First-principles data

Calculations on tetragonal LaVO4 (I41/amd) with PBEsol yield a bulk modulus of 117 GPa. Experiment gives LaVO4 (I41/amd) a bulk modulus of 93 GPa (nanostructure, high-pressure XRD).
Calculations on La2TmMg (P4/mmm) with PBE yield a bulk modulus of 34 GPa.
With PBE, we obtain for MgB2C2 (P-3m1) a bulk modulus of 220 GPa.
Calculations on ZrTaNb2N4 (P4mm) with PBEsol yield a bulk modulus of 318 GPa.
With r²SCAN+rVV10, we obtain for TiMoO2(PO4)2 (P4/n) a bulk modulus of 56 GPa.
Calculations on LaPtPb (P63/mmc) with r²SCAN yield a bulk modulus of 81 GPa.
Calculations on LiCo(CO3)2 (P-31c) (nonmagnetic calculation) with r²SCAN yield a bulk modulus of 92 GPa.
Calculations on Al3As2Sb (I-4m2) (constrained to the Ga3As2Sb lattice) with PBEsol yield a bulk modulus of 69 GPa.